DFT results

According to r²SCAN, AlReMo$_2$Si$_5$ in I4mm has a volume of 13.4 A^3/atom.
According to r2SCAN+D4, Cu$_2$SO$_4$ in P-42$_1$c has a volume of 12.4 A^3/atom.
At the GGA-PBE level, Ag5Bi3S7 in R3m shows a volume of 22.2 A^3/atom.
At the GGA-PBEsol level, L12 SnPt$_3$ in Pm-3m (+1% (001) biaxial strain) shows a volume of 16.2 A^3/atom. When unstrained SnPt3 (Pm-3m) is measured, the volume is 16.00 Å³/atom (diffraction).
At the r²SCAN level, Cr$_2$SiB$_2$ in Pmmn (spin polarisation off) shows a volume of 8.9 A^3/atom.
According to revPBE, CrZr$_{10}$Sb$_5$ in I422 (+1% [110] uniaxial strain) has a volume of 22.4 A^3/atom.
According to r2SCAN+rVV10, Cu$_3$TlTe$_3$ in P6$_3$/m has a volume of 22.4 A^3/atom.
At the MEAM (force field) level, rock-salt TiN in Fm-3m (at 10 GPa) shows a volume of 9.3 A^3/atom. In experiments on TiN (Fm-3m) at ambient pressure, the volume is 9.51 Å³/atom (diffraction).
At the r²SCAN level, Ca2B2O5 in P21/c shows a volume of 11.9 A^3/atom. Experiment gives it a volume of 11.98 Å³/atom (diffraction).
According to GGA-PBE, ZnTe in F-43m has a volume of 29.5 A^3/atom. Experimentally, it has a volume of 28.22 Å³/atom (diffraction).
According to GGA-PBEsol, SnCu$_3$S$_5$ in R3m has a volume of 18.4 A^3/atom.
At the DFT-LDA level, ZnSnSe$_2$ in P-4m2 shows a volume of 27.7 A^3/atom.